{"compound": "Sr2ZnN2 (strontium zinc nitride)", "space_group": "#139", "system": "free carriers (electrons)", "method": "r2SCAN + SOC", "remark": "The undoped crystal's own electrons and holes change the coefficient by 10 μV/K or more up to 10¹⁸ per cm³ at 900 K, and the second set's often at heavier doping and lower temperature too. Those values hang on the gap, and on giving electrons and holes the same relaxation time. r2SCAN usually makes a gap too narrow. HSE06 gives these bands a gap of 1.64 eV", "thermoelectric power (TEP) at 300 K with doping of 1e+18 per cubic centimetre [μV K⁻¹]": -409, "thermoelectric power (TEP) at 300 K with doping of 1e+19 per cubic centimetre [μV K⁻¹]": -228, "thermoelectric power (TEP) at 300 K with doping of 1e+20 per cubic centimetre [μV K⁻¹]": -130, "thermoelectric power (TEP) at 300 K with doping of 1e+21 per cubic centimetre [μV K⁻¹]": -85}
{"compound": "Ba2FeO5 (barium iron oxide)", "space_group": "#107", "system": "parallel spin alignment", "method": "r2SCAN", "remark": "doubtful: the cells may be in different spin or electronic states, so their differences needn't come from the stated change", "net magnetization [Bohr magnetons per atom]": 0.26}
{"compound": "NaAuF4 (sodium tetrafluoroaurate)", "space_group": "#12", "method": "PBEsol", "volume [A^3/atom]": 15.6, "experiment": "NaAuF4 (I4/mcm): volume 13.90 Å³/atom (diffraction)"}
{"compound": "kyanite-type Al2GeO5", "system": "interstitial Cl (Cl_i)", "method": "the study of a defect (r2SCAN, against HSE06's band edges)", "formation energy of the defect with the Fermi level at mid-gap, under growth conditions that favour it [eV]": 7.14, "formation energy of interstitial Cl at mid-gap, referenced to elemental Cl [eV]": 5.94}
{"compound": "ordered K0.5Na1.5Al2Te3", "space_group": "#12", "method": "r2SCAN+rVV10", "net magnetization [Bohr magnetons per atom]": 0.00}
{"compound": "Y5Ru4Ga", "space_group": "P4/mmm", "method": "r2SCAN", "lightness (L*)": 72, "color coordinate a*": 3, "CIELAB b*": 3, "C*": 5}
{"compound": "alpha-titanium nitride bromide", "space_group": "#59", "system": "free carriers (electrons)", "method": "HSE06 + SOC", "maximum S²σ/τ at 300 K [×10¹⁰ W/(m K² s)]": 6.8, "maximum S²σ/τ at 600 K [×10¹⁰ W/(m K² s)]": 12, "maximum S²σ/τ at 900 K [×10¹⁰ W/(m K² s)]": 17}
{"compound": "MnRhSnO6 (manganese rhodium tin oxide)", "space_group": "#102", "method": "r2SCAN+U", "Mn atomic magnetic moment μ(Mn) [Bohr magnetons]": 2.65, "Rh atomic magnetic moment μ(Rh) [Bohr magnetons]": -0.51}
{"compound": "intermetallic Ni3IrPt4", "space_group": "#139", "method": "r2SCAN", "slope of ln(magnetic moment) vs. ln(volume)": 1.58, "bulk modulus (K) [GPa]": 252}
{"compound": "CdBeO2 (cadmium beryllium oxide)", "space_group": "#33", "method": "r2SCAN", "average vibrational frequency of the cadmium atoms [1/cm]": 128, "average vibrational frequency of the beryllium atoms [1/cm]": 630, "average vibrational frequency of the oxygen atoms [1/cm]": 463}
{"compound": "Rb3Al2H9 (rubidium aluminum hydride)", "space_group": "#194", "method": "r2SCAN + SOC", "spin splitting of the valence band [meV]": 0.00, "linear spin-splitting coefficient for holes [eV Å]": 0.00, "conduction band spin-splitting energy [meV]": 0.00, "linear spin-splitting coefficient of the conduction band [eV Å]": 0.00}
{"compound": "MgMn5Cr(PO4)6", "space_group": "P1", "method": "r2SCAN+U", "number of electrons in occupied 3d states per Mn atom": 5.0, "DOS-weighted average of E − E_VBM over occupied Mn 3d states [eV]": -3.17, "number of electrons in occupied 3d states per Cr atom": 4.0, "DOS-weighted average of E − E_VBM over occupied Cr 3d states [eV]": -2.33, "number of electrons in occupied 3p states per P atom": 1.0, "DOS-weighted average of E − E_VBM over occupied P 3p states [eV]": -5.92}
{"compound": "CaSnCl4", "space_group": "C2/m", "system": "on the lattice of CaSnBr4", "method": "rVV10", "remark": "without LO-TO splitting", "maximum zone-center phonon frequency (no LO-TO splitting) [1/cm]": 220}
{"compound": "AgCO2 (silver(I) oxalate)", "space_group": "#14", "method": "r2SCAN", "silver electric field gradient (Vzz) [×10²¹ V/m²]": 9.20, "EFG asymmetry parameter η at the Ag site": 0.96, "carbon electric field gradient (Vzz) [×10²¹ V/m²]": 3.48, "EFG asymmetry parameter η at the C site": 0.27}
{"compound": "SmNiAs (samarium nickel arsenide)", "space_group": "#187", "method": "r2SCAN", "ε2^inter(3 eV)": 6.6, "ε2^inter(5 eV)": 8.5}
{"compound": "CsTiCl5 (cesium titanium chloride)", "space_group": "#44", "method": "HSE06", "computed band gap Eg [eV]": 3.87}